Calculated properties

Compound; Symmetry; System; Method; Volume per atom [Å^3/atom]; measured
gamma-GeSe; P63mc; -; r²SCAN+rVV10; 23.7; GeSe (Pnma): volume 22.57 Å³/atom (diffraction)
K2Au2ThTe4; C2/m; -; r²SCAN+rVV10; 32.4; -
IrPt2Al2; C2/m; -; AM05; 15.0; -
TlBeSbCl6; P3; -; r²SCAN+rVV10; 27.4; -
Na2PbNpCl8; P2/m; -; r²SCAN+rVV10; 28.5; -
Sr4LaZn; P4/mmm; -; r²SCAN; 43.3; -
NbSe3 (niobium triselenide); P21/m; -; BEEF-vdW; 23.4; volume 21.39 Å³/atom (diffraction)
Cu4Cd2HfSnS8; Amm2; -0.8% [100] uniaxial strain; r²SCAN; 21.1; -